## wurtzite CdS (space group P63mc), +2% biaxial strain in the (10-10) plane, other dimensions held
DFT (PBEsol) results
remark: without LO-TO splitting
highest-frequency Γ mode without LO–TO splitting: 278 cm-1
measured: CdS (F-43m): highest zone-centre phonon = 246 cm⁻¹ (film, 4.1 nm, 100 K, in situ resonant Raman)

## francium zinc nickel fluoride (FrZnNiF6) (space group Imma, #74)
r2SCAN+U shifted to the HSE06 gap results
RI (long-wavelength limit): 1.68
ion-clamped dielectric constant: 2.82
n(589 nm): 1.74
long-wavelength birefringence: 0.107
birefringence (λ = 589 nm): 0.138
V_d: 11

## zinc molybdenum oxide (Zn3MoO6) (space group P63/mcm, #193)
DFT (r2SCAN) results
atomic volume: 12.4 Å³ per atom

## Hg2Zn3SeTe4(11-20) (space group R3m, #160), 4.4 Å film
hybrid DFT (HSE06) results
calculated VBM–CBM gap: 2.53 eV

## erbium copper tin sulfide (Er3CuSnS7) (space group P63, #173), (10-10) face, terminated by a half-occupied layer of Cu, with S beneath, from the bulk band edges
hybrid DFT (HSE06) results
remark: 4f levels left out
valence band maximum below the vacuum level: 6.51 eV

## ZnAlSbTe (space group R3m, #160), O_Sb
r2SCAN+rVV10 with HSE06 band edges results
(+1/-1) level relative to the valence band maximum: 0.81 eV
(+1/-1) level's depth below the conduction band minimum: 1.24 eV
(-1/-3) level relative to the valence band maximum: 2.00 eV
(-1/-3) level's depth below the conduction band minimum: 0.05 eV

## CN (space group Pnnm, #58), at 300 K
DFT (r2SCAN) results
κ_lat: 480 W/m·K
κ_lat without phonon-isotope scattering: 490 W/m·K
phonon thermal conductivity κ_ph in grains of size 100 nm: 130 W/m·K
lattice component of thermal diffusivity: 220 mm²/s
isochoric volumetric heat capacity: 2.18 MJ/(m³ K)
anharmonic phonon linewidth as a percentage of phonon frequency (weighted by heat capacity): 0.12

## zirconium titanium nitride (ZrTi2N2) (space group R-3m, #166), Vac_N^0
DFT (r2SCAN) results
change in net magnetic moment per vacancy: 0.00 Bohr magnetons